compound & space group & case & method & remark & result & lab value \\
\hline
AlSBr & C2/m & - & r2SCAN+D3(BJ) & without LO-TO splitting & highest optical phonon frequency at Γ 508 cm⁻¹ & - \\
AgNiAuF$_6$ & P$\bar{3}$1c & calculated at 300 K & r2SCAN+U & - & wavenumber below which vibrational modes carry 50% of the heat current 37 cm⁻¹; wavenumber below which vibrational modes carry 90% of the heat current 111 cm⁻¹ & - \\
NaLi$_2$AsO$_4$ & Pmn2$_1$ & - & DFT (r2SCAN) & - & elastic stiffness C11 132 GPa; elastic stiffness C12 63.7 GPa; elastic stiffness C13 51.8 GPa; elastic stiffness C22 82.6 GPa; elastic stiffness C23 20.1 GPa; elastic stiffness C33 112 GPa & - \\
SrSi$_7$N$_{10}$ & Pc & N vacancy, 2a position with (x, y, z) = (0.63, 0.13, 0.3) & r2SCAN with HSE06 band edges & further charges may be stable & free-to-bound emission linewidth at 300 K (hole capture in charge state 0) 0.70 eV & - \\
NbVFe$_4$ & F$\bar{4}$3m & - & DFT (r2SCAN) & - & elastic stiffness C11 198 GPa; elastic stiffness C12 113 GPa; elastic stiffness C44 128 GPa & - \\
Mg$_2$GaSbN$_4$ & Pmn2$_1$ & Li substituting for Mg, Δμ from equilibrium with the host's decomposition products & r2SCAN with HSE06 band edges & further charges may be stable & energy of formation for net charge +1 with the electron chemical potential at the VBM 2.56 eV; energy of formation for net charge 0 with the electron chemical potential at the VBM 2.32 eV; energy of formation for net charge -1 with the electron chemical potential at the VBM 3.31 eV & - \\
Ca$_2$YNi$_4$Ga$_2$ & C2/m & - & DFT (r2SCAN) & - & electric field gradient V$_{zz}$ at Ca -2.27 ×10²¹ V/m²; Ca quadrupolar asymmetry parameter η$_Q$ 0.71; magnitude of the Ca quadrupole coupling constant 2.24 MHz; highest NQR transition frequency for Ca 0.455 MHz; electric field gradient V$_{zz}$ at Y -9.66 ×10²¹ V/m²; Y quadrupolar asymmetry parameter η$_Q$ 0.38 & - \\
TeAsBr & P3m1 & - & PET-OMat-S+D3(BJ) (machine-learned potential) & - & lowest optical phonon frequency at Γ (imaginary shown as negative) 77.87 cm⁻¹; direction-averaged lattice contribution to the thermal conductivity at 300 K 2.844 W/m-K; in-plane (⊥ c) lattice thermal conductivity at 300 K 3.902 W/m-K; lattice thermal conductivity in the c direction at 300 K 0.729 W/m-K; average κ$_L$ at 300 K (isotopically pure) 2.864 W/m-K & - \\
Nb$_2$RhGa$_3$ & P6$_3$/mmc & - & DFT (r2SCAN) & - & elastic stiffness C11 284 GPa; elastic stiffness C12 118 GPa; elastic stiffness C13 133 GPa; elastic stiffness C33 324 GPa; elastic stiffness C44 100 GPa & - \\
C5H9N3 & P21/c & - & r2SCAN+rVV10 & - & first-order pressure coefficient of the electronic gap -60.3 meV/GPa; calculated dE_g/d ln V 0.90 eV; calculated a$_V$ (lowest direct gap) 0.85 eV; inverse volume compressibility 14.9 GPa & - \\
Li3Ga(BO3)2 & P-1 & at 300 K & DFT (r2SCAN) & - & v$_{median}$ of heat carriers along the axis of largest κ 2.9 km s⁻¹; median lifetime of the phonons responsible for heat conduction along the easiest heat-flow direction 7.8 ps & - \\
Sr$_3$RhTi$_2$O$_9$ & P$\bar{3}$m1 & - & DFT (r2SCAN) & - & mean Rh spin magnetic moment including the spin polarization it induces 1 μ_B & - \\
RuC$_3$O$_3$Br$_2$ & C2/m & - & r2SCAN+rVV10 & - & hole mass along the a-axis 3.1 m₀; m$_h$* along b 7.3 m₀ & - \\
ScCo$_3$Al$_2$ & P$\bar{3}$m1 & - & DFT (r2SCAN) & - & net magnetization 0.0 Bohr magnetons per atom & - \\
Na$_4$CoCr$_3$O$_8$ & C2/m & - & r2SCAN+U & - & magnetic moment at the Co site 0.04 μ_B & - \\
pyrite-type nickel disulphide & Pa$\bar{3}$ & - & PET-OMATPES (a learned potential that was trained on r2SCAN), at its own relaxed structure and not DFT's & - & average volume per atom 15 Å3/atom & volume 15.24 Å³/atom (135 K, diffraction) \\
SiTe & Cm & - & r2SCAN and r2SCAN+rVV10 & signs depend on the cell's orientation & linear electrooptic coefficient r33 (electronic only) 21.4 pm/V; linear electrooptic coefficient r31 (electronic only) -16.8 pm/V; linear electrooptic coefficient r53 (electronic only) -15.9 pm/V; linear electrooptic coefficient r13 (electronic only) 9.50 pm/V; linear electrooptic coefficient r11 (electronic only) -12.2 pm/V; linear electrooptic coefficient r51 (electronic only) 9.83 pm/V & - \\
CrFe$_2$Rh & I$\bar{4}$m2 & - & DFT (r2SCAN) & - & net magnetization 0.8 Bohr magnetons per atom & - \\
h-boron nitride & P6$_3$/mmc & Mg substituting for B next to Mg substituting for B & hybrid DFT (HSE06) & Mg_B–Mg_B can rearrange into a lower defect & total magnetisation (charge state 0) 0 μ_B; total magnetisation (charge state -2) 0 μ_B & - \\
KMgIrCl$_6$ & P$\bar{3}$1c & - & r2SCAN+rVV10 & - & specific heat at constant volume at 298 K 0.441 J/(g K) & - \\
La$_2$MgO$_4$ & Cmce & - & DFT (r2SCAN) & - & hole mass along the a-axis 1.2 m₀; m$_h$* along b 4.8 m₀; c-axis hole mass m$_h$,c 10 m₀ & - \\
Mg$_2$IrGa & P6$_3$/mmc & - & DFT (r2SCAN) & - & interband part of Im ε(ω) at a photon energy of 3 eV 7.7; interband part of Im ε(ω) at a photon energy of 5 eV 7.6 & - \\
ScGa$_4$ & Imma & - & DFT (r2SCAN) & - & orbital-resolved DOS at E$_F$ for Sc 3d (eV⁻¹ per Sc atom) 0.43; orbital-resolved DOS at E$_F$ for Ga 4s (eV⁻¹ per Ga atom) 0.066; orbital-resolved DOS at E$_F$ for Ga 4p (eV⁻¹ per Ga atom) 0.17 & - \\
Na$_6$(SO$_4$)$_2$IF & Fm$\bar{3}$m & - & DFT (r2SCAN) & - & energy above the hull (EAH) 16 meV per atom; energy of cohesion 4.08 eV atom⁻¹; mass density 2.95 g/cc; SOC-corrected formation energy -2.010 eV atom⁻¹ & - \\
HgSe (mercury(II) selenide) & P4$_2$/mnm & (201) face & r2SCAN+rVV10 & - & γ$_{surf}$ 0.2 J/m² & - \\
Cd2Mg5Te7 & R3m & - & DFT (PBEsol) & - & a 4.568 Å; lattice parameter c 78.09 Å; mass density 4.376 g/cc; mean nearest-neighbour (NN) spacing 2.791 Å & - \\
Nb$_2$WS$_4$Se$_2$ & Cm & nanosheet, layer number N = 1 & BEEF-vdW & - & cleaving energy 0.3 J/m² & - \\
CaAsP & C2 & - & DFT (r2SCAN) & - & electron effective mass m$_n$* (density of states) 1.9 m₀; 300 K effective density of conduction-band states N$_C$ 6.4e+19 per cm³; energy offset of the second conduction band from the first 0.28 eV; hole effective mass 0.49 m₀; m$_h$* (DOS) 1.3 m₀; N$_V$ (300 K) 3.6e+19 per cm³ & - \\
La$_3$Cu$_2$Ga$_7$ & R$\bar{3}$m & - & DFT (r2SCAN) & - & bandwidth of hyperbolic dispersion 0.00 eV; ⟨ε$_2$^inter⟩ (800–2500 nm) 42 & - \\
LaInTeO$_6$ & P312 & electrons as charge carriers & HSE06 + SOC & - & thermopower at 900 K for a doping level of 1e+18 cm⁻³ -543 μV K⁻¹; thermopower at 900 K for a doping level of 1e+19 cm⁻³ -346 μV K⁻¹; thermopower at 900 K for a doping level of 1e+20 cm⁻³ -163 μV K⁻¹ & - \\
SrNi$_2$F$_8$ & C2 & - & r2SCAN+U & - & Curie temp. 25 K; T$_{MF}$ 41 K; θ$_{CW}$ 41 K; bandwidth of spin-wave excitations 34 meV; magnon stiffness constant D 35 meV Å²; A$_{exch}$ 0.20 pJ/m & - \\
CoF$_2$ (cobalt difluoride) & P4$_2$/mnm & - & r2SCAN+U & - & Néel temperature 28 K; T$_{MF}$ 40 K; θ$_{CW}$ -55 K; bandwidth of spin-wave excitations 7.8 meV; maximum spin wave speed c$_{max}$ 2.6 km s⁻¹; spin-wave velocity along the slowest direction 1.1 km s⁻¹ & Néel temperature 38 K (by inelastic neutron scattering, on a powder), Curie-Weiss temperature -53 K \\